DFT results

Cu2LiSi (Fm-3m), compare: elements / LDA / volume in LDA: 11.04 Å³ per atom / formation energy in LDA: -0.275 eV per atom [observed: volume = 12.04 Å³/atom (diffraction)]
BaHLiTe (P3m1), compare: mixture / LDA / volume in LDA: 21.69 Å³ per atom / formation energy in LDA: -1.195 eV per atom